crystal & space group & system & expt. & method & remark & result \\
\hline
β-cobalt aluminide & - & - & Young's modulus 300 GPa & PBEsol & - & near-Fermi-level density of states (DOS, window half-width ≈ 0.2 eV) 0.414 states/eV per atom; ⟨v$_{F}$⟩ 3.067 10⁵ m/s; G$_{VRH}$ 119.0 GPa; Young's modulus (Voigt–Reuss–Hill average) 296.4 GPa; ν$_{H}$ 0.246; isotropic aggregate V$_{P}$ 7.459 km/s \\
β-potassium silanide & #62 & - & - & PBE & - & volumetric mass density 1.41 g/cm3; E$_{hull}$ (compound itself excluded from the hull) -55 meV/atom; cohesive energy (E$_{coh}$) 2.58 eV per atom \\
alpha-tantalum & - & -1% biaxial strain in the (001) plane & unstrained Ta (Im-3m): plasma energy 7.2 eV (295 K, Drude fit) & PBE & - & near-Fermi-level density of states (DOS, window half-width ≈ 0.2 eV) 1.344 states/eV per atom; ⟨v$_{F}$⟩ 5.898 10⁵ m/s; Drude plasma energy ħω_p averaged over directions 8.784 eV; basal-plane Drude plasma energy ħω_p 8.857 eV; ħω_p,c 8.636 eV; orientation-averaged ρλ product 4.261 10⁻¹⁶ Ω m² \\
Cu$_{3}$ZnBe$_{2}$ & #164 & - & - & PBEsol & - & V/N 10.5 A^3/atom \\
InAl3N4 & P3m1 & - & - & PBEsol & - & V/N 11.6 A^3/atom \\
SmLiP$_{4}$O$_{12}$ & #15 & - & volume 12.56 Å³/atom (298 K, diffraction) & r2SCAN & - & V/N 12.6 A^3/atom \\
HfVSb & I4/mmm & - & - & r2SCAN, for the best-conducting or the mean polarisation & - & lowest plasmon energy ħω_p (highest-conductivity or averaged polarization) 18.54 eV \\
MgGeN$_{2}$ (magnesium germanium nitride) & #156 & - & - & PBEsol & without LO-TO splitting & highest-frequency Γ mode without LO–TO splitting 817 cm^-1 \\
diamond (C) doped with boron to 10^19.3 cm⁻³ at a growth temperature of 1700 °C & - & - & - & VASP (PBEsol with hybrid band edges) & - & log₁₀ of the valence-band hole concentration in cm⁻³ 17.03; log10 concentration at the solubility limit (at./cm³) 19.76; supersaturation (μ − μ$_{sat}$) -0.312 eV \\
Ti3AlC & Pm-3m & -1.5% biaxial strain in the (001) plane & - & optB88-vdW & - & near-Fermi-level density of states (DOS, window half-width ≈ 0.2 eV) 0.603 states/eV per atom \\
crystal of GaSb grown at anion share 0.9 and a temperature of 695 °C, with zinc doping of 10^19.8 per cm³ & - & - & - & VASP (PBEsol with hybrid band edges) & in holes, at the solubility limit & log₁₀(doping limit/cm⁻³) 20.46 \\
ScAlGaN3 & P3m1 & - & - & LDA & - & hole effective mass (harmonic mean over directions) 0.689 m_0 \\
Ba2Ni3 & P-3m1 & - & - & r2SCAN & - & Fermi velocity (RMS average) 3.21 10⁵ m/s; intermediate plasma frequency ω$_{p}$ normalized to the smallest ω$_{p}$ 1.5 \\
W3MoS6Se2 & Cm & sheet, 1 layer & - & PBE+D3(BJ) & doubtful & surface ionization energy 5.75 eV \\
Sb2SSeTe & R3m & free-standing 2D crystal, 1 monolayer & - & PBE+D3 & - & energy of cleavage 0.47 J/m2 \\
PdLaP & #194 & - & - & r2SCAN & - & volumetric mass density 7.24 g/cm3; E$_{hull}$ (compound itself excluded from the hull) -84 meV/atom; cohesive energy (E$_{coh}$) 5.25 eV per atom; total DOS at the Fermi energy 0.16 per eV per atom \\